Formula; Symmetry; System; Theory; Remark; Result; experiment
Ca2SiS4; Pnma; La on Ca's site, site 4c at 0.23 0.25 0.48, in the growth that favours it most; r2SCAN with HSE06 band edges; further charges may be stable; formation energy with Fermi level at valence band top (charge +1) -1.76 eV; -
orthorhombic CsAgHgSe2; Cmme, No. 67; -; HSE06; -; calculated band gap 1.91 eV; -
rhombohedral C21H15BiO6; R3, No. 146; -; r2SCAN+rVV10; -; volume 9.8 Å³/atom; volume 10.52 Å³/atom (295 K, diffraction)
monoclinic Sr2YbTaO6; P2_1/c, No. 14; evaluated at temperature T = 300 K; r²SCAN; -; "cubic forces at classical thermal displacements percent of harmonic 16; four phonon percent of heat carrying phonons scattering 8; tunnelling percent of conductivity 13"; -
rhombohedral BaGeO3; R-3, No. 148; (11-20)-plane biaxial strain: -0.5%; LDA; -; calculated smallest direct gap 3.550 eV; -
hexagonal LuCuAl; P-62m, No. 189; (10-10) surface plane, slab thickness = 18.1 Å; GGA-PBEsol; -; surface energy 1.76 J/m2; -
monoclinic La3Rh2Si4; C2/m, No. 12; -; r²SCAN; -; "field gradient Vzz (Rh) 9.91 ×10²¹ V/m²; field gradient's asymmetry (Rh) 0.91"; -
Fe6Ga2Al; Cm; (001) surface, slab: large; RPBE; -; "adsorption energy of H by RPBE -0.23 eV; adsorption energy of CH3 by RPBE 1.00 eV; adsorption energy of H less that of CH3 by RPBE -1.22 eV"; -